When Mg₂PbS₄Sn (space group No. 25) is calculated with DFT (PBEsol), the volume is 21.4 Å³ per atom. We ran r²SCAN+rVV10+SOC on a substitutional Sb impurity at the Ge site in Cr₃Ge (space group No. 223) (1 of 8 replaced) and found that its substitution energy is 1.52 eV. When Sr2Pd2Al3 (space group C2/m) is calculated with r2SCAN meta-GGA, the shear modulus is 32.9 GPa, the Young's modulus is 84.3 GPa, the Poisson ratio is 0.28, the density is 4.93 g/cm³, the hydrostatic bulk modulus is 62.6 GPa and the universal anisotropy index is 1.5. We ran r2SCAN meta-GGA on Al₃Ge₂Y₃Zn (space group No. 189) and found that its elastic constant (C11) is 137 GPa, its elastic constant (C12) is 60.7 GPa, its elastic constant (C13) is 54.7 GPa, its elastic constant (C33) is 159 GPa and its elastic constant (C44) is 72.6 GPa. When Sr3SF3 (space group R-3) (at 300 K) is calculated with r2SCAN meta-GGA, the frequency below which heat is carried (50%) is 49 cm-1 and the frequency below which heat is carried (90%) is 107 cm-1. When AgInPd₃Sr (space group No. 187) is calculated with r2SCAN meta-GGA, the absorption of a small sphere in water (400 to 700 nm) is 22 μm²/μm³ and the absorption of a small sphere in water (700 to 1350 nm) is 5.7 μm²/μm³. When LiPb(101̄1)/Cu₂CdSiTe₄(103), lattice match 3 is calculated with r²SCAN+rVV10, the shortest distance across is 2.63 Å and the interface dipole is -1.51 eV. We ran r2SCAN meta-GGA on Ba₃In₂Pd₄ (space group No. 12) and found that its energy of formation is -0.62 eV per atom. When F₅Li₂Mn (space group No. 15) is calculated with r²SCAN+U (remark: without LO-TO splitting), the top optical phonon is 603 cm⁻¹. When Hg(AsF6)Br (space group P1) is calculated with r²SCAN+rVV10, the hole mass (along a) is 2.4 m_e and the hole mass (at 2° from the normal to the ac plane) is 40 m_e. We ran r2SCAN meta-GGA on InRuSc₂ (space group No. 123) and found that its interband ε2 (3 eV) is 14 and its interband ε2 (5 eV) is 9.0. When Mo2PtB2 (space group Immm) (on the lattice of Mo2CoB2) is calculated with DFT (PBEsol), the resistivity at 300 K is 18.1 μΩ cm. We ran r²SCAN+rVV10 on Nd5CuBi3 (space group P63/mcm) and found that its plasma frequency is 2.78 eV, its rms Fermi velocity is 3.16 ×10⁵ m/s, its resistivity times mean free path is 22.0 ×10⁻¹⁶ Ω m², its lowest plasma frequency is 1.62 eV, its highest plasma frequency is 4.23 eV and its resistivity times mean free path along best axis is 9.98 ×10⁻¹⁶ Ω m². We ran r²SCAN+rVV10 on Hg₃In₃Zr₂ (space group No. 47) and found that its density is 11.06 g/cm³, its energy above competing phases is -10 meV/atom, its cohesive energy is 3.09 eV/atom and its states at Fermi level is 0.28 per eV per atom. We ran r²SCAN+U on CrCuO₆Sb (space group No. 102) (remark: may be too low, without LO-TO splitting) and found that its highest phonon frequency is 775 cm-1. We ran r2SCAN meta-GGA on InPd₂ (space group No. 62) and found that its energy of formation is -0.57 eV per atom. Experimentally, it has a formation enthalpy of -181.2 kJ/mol (powder, 320 K, liquid-tin solution calorimetry). We ran phonons at Γ and the response to a field (r²SCAN+rVV10) on S₃Sn₄Te (space group No. 6) (temperature: 600, bands: hse06, carriers: electrons, doping: 19) and found that its static permittivity, as AMSET was given it is 32.8 and its polar phonon's effective energy is 24 meV. We ran r2SCAN meta-GGA on Au₂Pd₅Zn₂(010) (space group No. 12) (film 7.9 angstroms in thickness) and found that its surface energy is 1.46 J/m². We ran DFT (PBEsol) on GeO₈Si₂Sn (space group No. 10) and found that its bulk modulus is 251 GPa. When Sc4Pd2AuZn (space group R-3m) is calculated with r2SCAN meta-GGA, the resistivity times mean free path along worst axis is 12.6 ×10⁻¹⁶ Ω m². We ran r2SCAN meta-GGA on C₃K₄N₆Sr (space group No. 229) and found that its field gradient Vzz (K) is 0.36 ×10²¹ V/m², its field gradient's asymmetry (K) is 0.00, its quadrupole coupling size (K) is 0.528 MHz, its highest NQR line (K) is 0.264 MHz, its field gradient Vzz (Sr) is 0.00 ×10²¹ V/m² and its field gradient Vzz (C) is -3.84 ×10²¹ V/m². We ran r²SCAN and PBEsol+U on BaMnNd₂S₅ (space group No. 140) and found that its highest polar longitudinal frequency is 406 cm-1. When 3C-carborundum (space group No. 216) (600 K) is calculated with r2SCAN meta-GGA, the lattice thermal conductivity is 200 W/(m K), the isotopically pure lattice thermal conductivity is 210 W/(m K), the lattice thermal conductivity in 100 nm grains is 81 W/(m K), the lattice thermal diffusivity is 59 mm²/s, the isochoric heat capacity is 3.33 MJ/(m³ K) and the heat capacity weighted anharmonic linewidth percent of frequency is 0.37. When Sc6TeO12 (space group R-3) (at 8 GPa) is calculated with DFT (PBEsol), the median energy of the optical transitions is 8.213 eV. We ran r2SCAN meta-GGA on Mg3Rh2Ga2 (space group R-3m) and found that its interband ε2 (3 eV) is 11 and its interband ε2 (5 eV) is 7.1. We ran r2SCAN meta-GGA on OPYZn (space group No. 129) and found that its bulk over shear modulus is 2.22, its longitudinal sound speed is 5.25 km/s, its transverse sound speed is 2.79 km/s, its mean sound speed is 3.11 km/s, its Debye temperature is 366 K and its minimum lattice thermal conductivity is 0.94 W/(m K). We ran r2SCAN meta-GGA on Ag₂FS (space group No. 74) and found that its resistivity times mean free path along worst axis is 56.5 ×10⁻¹⁶ Ω m². We ran r2SCAN meta-GGA on Hf₃Pd₁₂Zn (space group No. 123) and found that its field gradient Vzz (Zn) is 0.61 ×10²¹ V/m², its field gradient's asymmetry (Zn) is 0.00, its quadrupole coupling size (Zn) is 1.79 MHz and its highest NQR line (Zn) is 0.536 MHz. We ran r2SCAN meta-GGA on Ga₂P₂Ti₅ (space group No. 64) and found that its computed band gap is 0.00 eV. We ran r2SCAN meta-GGA on Al₂AuHf (space group No. 123) and found that its unscreened plasma energy of free electrons is 5.52 eV, its least unscreened plasma energy over polarisations is 5.34 eV, its lowest plasmon is 16.72 eV, its sunlight absorbed by an opaque piece is 44 %, its daylight through a 10 nm film is 26 % and its width of hyperbolic range is 0.00 eV. When BaO₆Sr₂Te (space group No. 14) is calculated with r2SCAN meta-GGA, the quadrupole coupling size (Sr) is 47.3 MHz, the highest NQR line (Sr) is 7.36 MHz, the field gradient Vzz (Te) is 1.68 ×10²¹ V/m² and the field gradient's asymmetry (Te) is 0.98. We ran r²SCAN+U on Ca₂O₅Pu (space group No. 15) and found that its sizes of spin moments (with spin-orbit coupling, Pu) is 1.82 μB.